Electron affinity
- manganese (Mn): no stable anion
- iron (Fe): 15 kJ/mol
- cobalt (Co): 64 kJ/mol
- nickel (Ni): 112 kJ/mol
- copper (Cu): 119 kJ/mol
- zinc (Zn): no stable anion